At the r²SCAN level, Mo15Se19 [P6_3/m, hexagonal] shows a mean Bader charge on molybdenum atoms of 0.84 e and a mean Bader charge on selenium atoms of -0.66 e.
At the r²SCAN level, ScSi deposited on CdSe (10-10) shows an interface energy per unit area of -1.42 J m⁻².
At the r²SCAN level, SrMgCuGe2 [I-4m2, tetragonal] shows a bare intraband plasma frequency ħω_p of 4.32 eV, a lowest principal unscreened plasma frequency of 3.82 eV, an energy of the lowest-lying plasmon of 13.79 eV, a solar absorptance α_s (opaque) of 52 %, a visible transmittance T_vis at a film thickness of 10 nm of 31 % and a hyperbolic spectral bandwidth Δ(ħω) of 0.00 eV.
According to r²SCAN+rVV10, Tl2BrCl [Fm-3m] has an n-type DOS effective mass of 0.48 m_0, a N_c at 300 K of 8.4e+18 per cm³, an energy offset of the second conduction band from the first of 2.82 eV, an effective mass of holes of 0.43 m_0, a DOS effective mass m*_DOS (holes) of 0.88 m_0 and a N_v at 300 K of 2.1e+19 per cm³.
At the r²SCAN level, MgPd4Pt2 [C2/m, monoclinic] shows a real permittivity ε′ at 633 nm of -17 and an Im(ε) at 633 nm of 21.
At the r²SCAN level, Ag2Au5Al [Pbam] shows an imaginary dielectric function ε_2 (interband only) at 3 eV of 6.4 and an imaginary dielectric function ε_2 (interband only) at 5 eV of 4.6.
At the r²SCAN level, BaNbO3 [P6_3/mmc, hexagonal] shows a distance to the convex hull of 79 meV per atom, an energy of cohesion of 6.44 eV/atom and a ρ_calc of 6.35 g/cc.
According to PET-MAD-S 1.6 (machine-learned potential), HfZr2VN4 [P-6m2] has a wavenumber of the lowest-lying optical phonon at the Brillouin zone centre (negative if imaginary) of 118.2 cm-1.
At the r²SCAN level, Ni7InP2 [I4/mmm] shows a bulk modulus B of 190 GPa.
According to r²SCAN, Sr2Pt3Al9 [Cmcm, orthorhombic] has a volume of 17.7 Å^3/atom.
According to r²SCAN, Mn9Co7 [Pm-3m, cubic] has a fractional change in magnetic moment per fractional change in volume of 0.51 and a bulk modulus of 170 GPa.
At the r²SCAN+U level, Li4MnHfO6 [C2] shows a magnitude of C_Q(Hf) of 1152 MHz and a frequency of the uppermost Hf NQR line of 247 MHz.
According to r²SCAN, Sr substituting for Ca in Ca2PdZn7 [C222] (1 in 6) (remark: doubtful) has a density of states within about 0.4 eV of the Fermi energy of 0.375 states/eV per atom.
At the r²SCAN+rVV10 level, PuS2Cl2 [C2/m, monoclinic] shows a distance to the convex hull of 51 meV per atom, an energy of cohesion of 4.16 eV/atom, a ρ_calc of 4.77 g/cc and a formation energy with SOC of -1.670 eV/atom.
According to r²SCAN, As substituting for Sb in TiPd2Sb [P4/mmm] (1 in 8) has a density of states within about 0.4 eV of the Fermi energy of 0.670 states/eV per atom.
At the r²SCAN+U level, BaYCoMnO5 [Cm, monoclinic] shows an occupation n_5p per Ba atom of 5.9, a band center ε_5p − E_F of occupied Ba states of -12.13 eV, an occupation n_4d per Y atom of 1.2, a band center ε_4d − E_F of occupied Y states of -4.30 eV, an occupation n_3d per Co atom of 7.1 and a band center ε_3d − E_F of occupied Co states of -3.57 eV.
At the r²SCAN level, Bi2O3 [P42/nmc] shows an electron band mass of 0.33 m_0.
At the r²SCAN+rVV10 level, K3Y2SbTe6 [C2/m, monoclinic] shows a distance to the convex hull of 1 meV per atom, an energy of cohesion of 3.75 eV/atom, a ρ_calc of 4.67 g/cc and a formation energy with SOC of -1.302 eV/atom.
At the r²SCAN and r²SCAN+rVV10 level, Ba5P2OS [Cmc21] (remark: signs depend on the cell's orientation) shows an EO coefficient r13 of 5.57 pm/V, an EO coefficient r51 of 4.86 pm/V, an EO coefficient r42 of -1.69 pm/V, an EO coefficient r33 of 0.82 pm/V and an EO coefficient r23 of -0.78 pm/V.
According to r²SCAN, MgTiB4 [P6/mmm, hexagonal] has a magnetic moment per atom of 0.00 μ_B/atom.
At the r²SCAN level, Tb2HfS5 [Pnma, orthorhombic] shows an n-type DOS effective mass of 0.69 m_0, a N_c at 300 K of 1.5e+19 per cm³, an energy offset of the second conduction band from the first of 0.42 eV, an effective mass of holes of 0.70 m_0, a DOS effective mass m*_DOS (holes) of 0.67 m_0 and a N_v at 300 K of 1.4e+19 per cm³.
At the HSE06 + spin-orbit coupling level, holes in Sr2AlNbO6 [Fm-3m] shows a thermoelectric power (TEP) at 900 K with doping of 1e+18 per cubic centimetre of 836 μV/K, a thermoelectric power (TEP) at 900 K with doping of 1e+19 per cubic centimetre of 638 μV/K, a thermoelectric power (TEP) at 900 K with doping of 1e+20 per cubic centimetre of 440 μV/K and a thermoelectric power (TEP) at 900 K with doping of 1e+21 per cubic centimetre of 243 μV/K.
As measured, AuIn2 (Fm-3m) has a volume of 22.91 Å³/atom (diffraction). At the r²SCAN level, AuIn2 [C2/m, monoclinic] shows a volume of 23.0 Å^3/atom.
At the HSE level, CsAgGa2Cl8 [P-3] shows a calculated E_gap of 4.65 eV.
At the r²SCAN level, La3Rh2Ga4 [C2/m, monoclinic] shows a mean Bader charge on lanthanum atoms of 1.36 e, a mean Bader charge on rhodium atoms of -1.08 e and a mean Bader charge on gallium atoms of -0.48 e.
At the r²SCAN level, La2Pt4InGa3 [P-4m2, tetragonal] shows a CIELAB lightness L* of 77, an a* of 1, a b* (CIELAB color) of 10 and a chroma C* of 10.
According to r²SCAN+rVV10, Ca4AsTe2Br [P2/m, monoclinic] has a mean Bader charge on calcium atoms of 1.47 e, a mean Bader charge on arsenic atoms of -2.02 e, a mean Bader charge on tellurium atoms of -1.47 e and a mean Bader charge on bromine atoms of -0.89 e.
At the HSE level, NdPaC2 [R-3m, rhombohedral] (remark: 4f levels left out) shows a calculated E_gap of 0.00 eV.
At the r²SCAN level, LuMn2Si2 [I4/mmm] shows a volume of 15.2 Å^3/atom.
At the r²SCAN shifted to the HSE06 gap + spin-orbit coupling level, Rb5Tl3O [Cmcm, orthorhombic] shows a refractive index along the a axis at 589 nm of 2.82, a n_b(589 nm) of 2.38 and a c-axis refractive index at 589 nm of 2.52.
At the r²SCAN+rVV10 level, mullite-type Bi2Al4O9 (001)/cubic Cu3NbSe4 (100) shows a shortest distance across the interface of 1.89 Å.
According to r²SCAN, K2LiAlH6 [Fm-3m] (at 4.5 GPa) has a total (electronic + ionic) dielectric constant of 7.3.